tetragonal MgVRhIr intermetallic (space group P4mm, no. 99) by r²SCAN => unscreened free-electron (Drude) plasma energy 5.33 eV, lowest of the three principal unscreened plasma energies 4.55 eV, lowest bulk plasmon energy 10.42 eV, solar-weighted absorptance of an optically thick sample 40 %, daylight transmission at 10 nm thickness 16 %, spectral width of the hyperbolic regime 0.00 eV
tetragonal BaLa₂ZnS₅ (barium lanthanum zinc sulfide) (space group I4/mcm, no. 140), point defect F_{S}, site 4c at 0 0 0, in the growth that favours it most by r2SCAN with HSE06 band edges => E_form at the VBM (q = +1) -1.04 eV, E_form at the VBM (q = 0) 1.28 eV
Cr3Si-type Mo₃Si, point defect Pd_{Si}, 25% Pd by r2SCAN-L => DOS near E_F (about ±0.4 eV) 0.552 states/eV per atom
layered LiCoO₂ (space group R3̄m, no. 166) by PBEsol, at 300 K with vibrations, on the crystal relaxed again in that => volume 8.0 Å^3/atom [expt.: volume = 8.06 Å³/atom (diffraction)]
AgLi2AcBi2 (space group P-3m1) by SevenNet-0 (machine-learned potential) => formation energy -0.56 eV/atom
monoclinic BaAcF₅ (barium actinium fluoride) (space group C2/c, no. 15) by r²SCAN => F 2p electron count per atom (filled states) 5.7, VBM-referenced center of mass of the occupied F 2p partial DOS -1.06 eV
monoclinic Cu1 La1 Se1 Te1 (space group P2₁/c, no. 14), (112) facet, outermost layer Te (out of La₂CuTeSe), subsurface La₂CuSe (out of La₂CuTeSe) and Se by r2SCAN+rVV10 => outward relaxation of surface Te atoms relative to the slab center -0.08 Å
monoclinic K₃Pa₂PuTe₆ (potassium protactinium plutonium telluride) (space group C2/m, no. 12) by r2SCAN+rVV10 => distance to the convex hull 10 meV per atom, atomisation energy per atom 4.19 eV/atom, ρ_calc 6.12 g/cm³, heat of formation with spin-orbit effects included -1.240 eV/atom